{"compound": "RbSbClF₅", "space_group": "#63", "method": "HSE06", "computed least direct gap [eV]": 5.62}
{"compound": "ReB2-type RuB₂", "method": "r²SCAN", "net magnetic moment [μB per atom]": 0.0}
{"compound": "C15 ZrZn₂", "system": "-1% [001] uniaxial strain", "method": "r²SCAN", "density of states within about 0.2 eV of the Fermi level [states/eV per atom]": 1.202, "energy relative to the unstrained cell [meV/atom]": 0.779, "uniaxial stress, positive in tension [GPa]": -1.510}
{"compound": "Sr₃GeO₅", "space_group": "#215", "method": "HSE06", "computed least direct gap [eV]": 3.86, "density [g/cm³]": 4.63, "energy above competing phases [meV/atom]": 62}
{"compound": "TlTaS₃", "space_group": "#186", "method": "r²SCAN+rVV10", "density [g/cm³]": 6.54, "cohesive energy [eV/atom]": 4.87, "states at Fermi level [per eV per atom]": 0.03}
{"compound": "HfNbCN", "space_group": "R3m", "system": "+1.5% uniaxial strain along [1-100]", "method": "r²SCAN", "lattice constant a [Å]": 3.216, "lattice constant c [Å]": 15.63, "density [g/cm³]": 10.68, "mean distance to the nearest neighbour [Å]": 2.240, "shortest distance from N to its first shell of neighbours [Å]": 2.269, "longest distance from N to its first shell of neighbours [Å]": 2.308}
{"compound": "AgIn", "space_group": "#187", "method": "GGA-PBEsol", "lowest optical phonon at the zone centre (negative if imaginary) [cm⁻¹]": 77.38, "resistivity from phonons at 300 K (in the basal plane) [μΩ cm]": 11.05, "resistivity from phonons at 300 K (along c) [μΩ cm]": 10.88, "electron-phonon coupling constant λ": 0.498, "electrons' mean free path at 300 K [nm]": 10.93}
{"compound": "Cr₆ZnAs₆Te", "space_group": "#160", "method": "r²SCAN", "largest atomic moment [μB]": 3.01, "magnetisation [T]": 0.01, "size of the spin polarisation at Fermi level [%]": 61, "lead of parallel spins over the best other order [meV per magnetic atom]": -44.6}
{"compound": "Ba₂RhTaSe₆", "space_group": "#164", "method": "HSE06", "computed band gap [eV]": 1.0}
{"compound": "CoFeF₆", "space_group": "#14", "method": "r²SCAN+U", "largest atomic moment [μB]": 4.06, "magnetisation [T]": 0.11, "lead of parallel spins over the best other order [meV per magnetic atom]": -146}
{"compound": "C in a 10 nm thick Ga₂₂In₁₄N₃₆ layer", "method": "VASP (HSE06 on PBE+U geometries)", "level above the valence edge [eV]": 0.7994, "barrier to electron capture [eV]": 0.331, "log10 of the SRH lifetime [s]": -5.97, "log10 of the internal quantum efficiency at 10 A/cm² [%]": 1.89}
{"compound": "CaSiO₃", "space_group": "#167", "system": "same cell size and shape as CaCO₃", "method": "GGA-PBEsol", "computed band gap [eV]": 3.6}
{"compound": "K2Sr2NCl3", "space_group": "R-3m", "method": "r²SCAN", "net magnetic moment [μB per atom]": 0.0}
{"compound": "KCuGaF₆", "space_group": "#129", "method": "r²SCAN", "computed least direct gap [eV]": 1.24}
{"compound": "BaNiF4", "space_group": "Cmc21", "method": "r²SCAN+U", "density [g/cm³]": 5.17}
{"compound": "Ba3Co(CN)3", "space_group": "R-3c", "method": "r²SCAN", "volume [Å³ per atom]": 21}
{"compound": "Li₂MgGeO₄", "space_group": "#14", "method": "r²SCAN", "volume [Å³ per atom]": 11}
{"compound": "SnICl", "space_group": "#62", "system": "temperature: 300, bands: hse06, carriers: holes, doping: 19", "method": "strained cells' levels (r²SCAN, without spin-orbit coupling)", "holes' deformation potential [eV]": 1.7}
{"compound": "Ca2BiVO6", "space_group": "Cmc21", "method": "HSE06", "computed band gap [eV]": 4.1}
{"compound": "Cu", "space_group": "#225", "system": "-2.25% isotropic strain within the (001) plane", "lab value": "unstrained Cu (Fm-3m): electron–phonon coupling constant = 0.08 (femtosecond pump-probe reflectivity); unstrained Cu (fcc, Fm-3m): resistivity = 1.7 μΩ cm (293 K), resistivity = 1.7 μΩ cm (298 K)", "method": "r²SCAN", "resistivity from phonons at 300 K (in the basal plane) [μΩ cm]": 1.656, "resistivity from phonons at 300 K (along c) [μΩ cm]": 1.644, "electron-phonon coupling constant λ": 0.123, "electrons' mean free path at 300 K [nm]": 40.76}
{"compound": "BeTe", "space_group": "#216", "system": "+3.6% isotropic strain within the (110) plane", "method": "GFN1-xTB (tight binding)", "volume [Å³ per atom]": 23}
{"compound": "CdSnSCl₂", "space_group": "#63", "lab value": "CdSnSCl2 (orthorhombic): density = 4.491 g/cm³ (calculated from X-ray cell)", "method": "r²SCAN", "density [g/cm³]": 4.31, "energy above competing phases [meV/atom]": -9, "cohesive energy [eV/atom]": 3.01}
{"compound": "AlVSe₂S₂", "space_group": "#6", "system": "two-dimensional structure, 2-layer stack", "method": "PBE+D3(BJ)", "cleavage energy [J/m²]": 0.5}
{"compound": "face-centered cubic Rh", "system": "at 10 GPa", "lab value": "Rh (Fm-3m) at ambient pressure: volume = 13.75 Å³/atom (diffraction)", "method": "MEAM (force field)", "volume [Å³ per atom]": 13}